First-principles data

Formula  Symmetry  Case  Method  Remark  Result  experiment
tetragonal AgCdAsS4  I-4, no. 82  -  BEEF-vdW  -  lowest q = 0 optical phonon frequency ν_opt (minus sign if imaginary) 46.24 cm-1  -
tetragonal Eu2SiO3Cl2  I4/m, no. 87  -  r²SCAN  -  Si–O nearest-neighbor distance 1.60 Å; Eu–O nearest-neighbor distance 2.47 Å; Eu–Cl nearest-neighbor distance 2.94 Å  -
orthorhombic V6CrNi  Cmmm, no. 65  -  r²SCAN  metallic, and in good metals electrons carry most of the heat  ratio of bulk to shear moduli (K/G) 3.46; speed of longitudinal sound waves 6.33 km/s; sound velocity vT (shear mode) 2.89 km/s; mean acoustic wave velocity 3.26 km/s; characteristic Debye temperature Θ 418 K; κ_min 1.2 W/mK  -
rhombohedral Ca5Y3S8  R-3m, no. 166  -  r²SCAN  -  bulk resistivity times mean free path along the axis where the product is largest 23.9 ×10⁻¹⁶ Ω m²  -
monoclinic Ni6Ge5  C2/m, no. 12  -  r²SCAN  -  bulk resistivity times mean free path along the axis where the product is largest 27.4 ×10⁻¹⁶ Ω m²  -
Mg2GaPN4  Pmn21  -  r²SCAN  -  VB1–VB2 splitting 0.40 eV  -
orthorhombic Sr2BiGeS5  Cmc2_1, no. 36  -  r2SCAN+rVV10  -  C11 129 GPa; C12 31.1 GPa; C13 32.2 GPa; C22 72.4 GPa; C23 33.8 GPa; C33 56.9 GPa  -
tetragonal Fe2Pt3Au  P4/mmm, no. 123  -  r²SCAN  -  compression modulus 205 GPa  -
marcasite-type OsP2  Pnnm  on the r2SCAN structure  HSE  -  calculated E_gap 1.41 eV  band gap = 1.2 eV (powder, 300 K, optical reflectance)
hexagonal SrIrGe  P6_3/mmc, no. 194  -  r²SCAN  -  C_abs/V of a small sphere in water (400–700 nm) 17 μm²/μm³; C_abs/V of a small sphere in water (700–1350 nm) 6.7 μm²/μm³  -
tetragonal Sr5Mn5O13  P4/m, no. 83  neutral vacant strontium site, under Sr-rich growth conditions, 1a site at x = 0, y = 0, z = 0  r2SCAN+U  -  change in net magnetic moment 0.0 μ_B  -
orthorhombic yttrium fluoride  -  oxygen diffusing interstitially, charge state 0  r²SCAN  this method missed its lab check  three-dimensional diffusion barrier 0.74 eV  -